Computed values

DFT-r2SCAN run on hcp Au in P63/mmc finished: atomic volume = 17.6 Å³ per atom; vs experimental value: volume 17.77 Å³/atom (diffraction)